Formula  Space group  Case  Method  Remark  Result  experiment
AuRhMn2  Pmmm  -  r2SCAN  -  states at the Fermi level 0.13 per eV per atom  -
Cu2SrKF8  I-4  -  HSE06  -  theoretical least direct gap 1.86 eV  -
In2Ni3Sr  P6/mmm  -  r2SCAN  -  reflectance (450 nm) 42 %; reflectance (550 nm) 41 %; reflectance (633 nm) 56 %; reflectance (650 nm) 58 %  -
NdTlS2  R-3m  sulfur vacancy defect (v_S)  r2SCAN+rVV10 with HSE06 band edges  -  unpaired electrons (charge +2) 0.00; unpaired electrons (charge +1) 1; unpaired electrons (charge 0) 0.00  -
Pu2NaK3O6  C2/c  vacancy-mediated oxygen self-diffusion, ion charge: -2, path: the easiest that leads in all three directions  r2SCAN on a learned potential's paths  -  migration barrier in all three directions 2.75 eV  -
SrCu2P2  P4/nmm  -  r2SCAN  -  unscreened plasma energy of free electrons 4.59 eV; least unscreened plasma energy over polarisations 2.48 eV; lowest plasmon 15.52 eV; sunlight absorbed by an opaque piece 50 %; daylight through a 10 nm film 64 %; width of hyperbolic range 0.28 eV  -
AgPt12Sb3  P4/mmm  -  r2SCAN  -  colour CIELAB (L*) 82; colour CIELAB (a*) -1; colour CIELAB (b*) -1; colour CIELAB (C*) 1  -
Al3Cu2PdHf3  P-62m  -  r2SCAN  -  field gradient Vzz (Al) 0.55 ×10²¹ V/m²; field gradient's asymmetry (Al) 0.93; quadrupole coupling size (Al) 1.96 MHz; highest NQR line (Al) 0.525 MHz  -
Bi3Pd12Y  P4/mmm  -  r2SCAN  -  formation energy -0.39 eV per atom  -
P4/mmm MnPt(001) on I4mm BaSrTi2O6(110) [perovskite (100)]  -  -  r2SCAN+rVV10  this method failed a lab check: work of separation  work of separation 2.37 J/m²  -
SnPdZr  Pnma  -  r2SCAN  -  interband ε2 (0.5 eV) 46; interband ε2 (0.75 eV) 38; interband ε2 (1 eV) 39; interband ε2 (1.25 eV) 34; interband ε2 (1.5 eV) 25; interband ε2 (2 eV) 19  -
SnK2As2S6  P-3  T = 300 K  r2SCAN+rVV10  -  cubic forces at classical thermal displacements percent of harmonic 19; four phonon percent of heat carrying phonons scattering 16; tunnelling percent of conductivity 13  -
Sn3SrTe4  Cmmm  -  r2SCAN+rVV10  -  shear modulus 25.3 GPa; Young's modulus 63.6 GPa; Poisson ratio 0.26; density 5.94 g/cm³; hydrostatic bulk modulus 43.5 GPa; universal anisotropy index 2.9  -
HfZr2O  C2/c  (30-1) surface  r2SCAN  -  work function 3.15 eV  -
SnPt2La  R-3m  in the LaPt2Ga lattice  r2SCAN  -  phonon-limited resistivity at 300 K 20.1 μΩ cm  -
PuPaNa2Se4  P2/m  -  r2SCAN+rVV10  -  formation energy -1.64 eV per atom  -
Ba3Gd2O7  I4/mmm  -  r2SCAN  has imaginary modes; may be too low, without LO-TO splitting  highest phonon frequency 619 cm-1  -
VCs2Se3  Cmcm  -  HSE06  -  theoretical least direct gap 1.42 eV  -
Ra2Rb2O3  C2/m  -  r2SCAN+rVV10  -  nearest neighbours (Ra–O) 2.55 Å; nearest neighbours (Rb–O) 2.81 Å  -
perovskite MnRbF3  Pm-3m  -  PBEsol  -  electronic permittivity 2.80  electronic permittivity 2.09 (single crystal, infrared reflectivity at room temperature)
(001)-oriented gamma-V2Cu2O7 surface  -  terminated by a half layer of Cu, with O, 2 O and V beneath  r2SCAN  -  empty surface states below conduction bottom 0.43 eV; tensile surface stress averaged over directions -0.9 N/m  -
Al3Rh2Mn  P4/mmm  biaxial ε_∥ = -1.5%, (001) plane  HSE06  without LO-TO splitting  highest zone-center phonon 396 cm⁻¹  -
(010)-oriented Bi2Au3Mg8 surface  Cmmm  7.3 Å thick film  r2SCAN  -  work function 4.30 eV  -
LiNaFr2Te2  P-4m2  -  PET-MAD-S 1.6 (machine-learned potential)  -  formation energy -1.16 eV per atom  -
Al7GaSb2As6  Pm  -  LDA  doubtful: it includes the strain energy of another functional's geometry  formation energy -0.35 eV per atom  -
CrMo2B2  Immm  -  r2SCAN  -  nearest neighbours (B–B) 1.81 Å; nearest neighbours (Cr–B) 2.13 Å; nearest neighbours (Mo–B) 2.32 Å  -
NbNiCu2  P4mm  on the lattice of MoNiCu2  MACE-MPA-0 (machine-learned potential)  -  lowest optical phonon at the zone centre (negative if imaginary) 122.7 cm⁻¹  -
Nb7LaO19  P321  -  r2SCAN  -  electron density of states mass 5.7 m_e; effective density of conduction states at 300 K 3.4e+20 per cm³; distance to the next conduction band 0.17 eV; hole mass 2.8 m_e; hole density of states mass 4.3 m_e; effective density of valence states at 300 K 2.2e+20 per cm³  -
YSeO3F  P21/m  oxygen-site nitrogen (N_O), 2e site at (0.08, 0.25, 0.48), most favorable growth conditions for the defect  r2SCAN with HSE06 band edges  -  formation energy with Fermi level at valence band top (charge +1) 2.30 eV; formation energy with Fermi level at valence band top (charge 0) 4.19 eV; formation energy with Fermi level at valence band top (charge -1) 6.56 eV  -
Cr2InFeO8  C2/m  -  r2SCAN+U  -  bulk modulus 88 GPa  -
zeta-Mn2N  -  -  Meep, on r2SCAN  -  wire-grid extinction ratio at 365 nm 24.8 dB; wire-grid transmittance at 365 nm 65 %  -
Pt4Pd5V  C2/m  -  r2SCAN  -  field gradient Vzz (V) 3.51 ×10²¹ V/m²; field gradient's asymmetry (V) 0.29; quadrupole coupling size (V) 4.42 MHz; highest NQR line (V) 0.938 MHz  -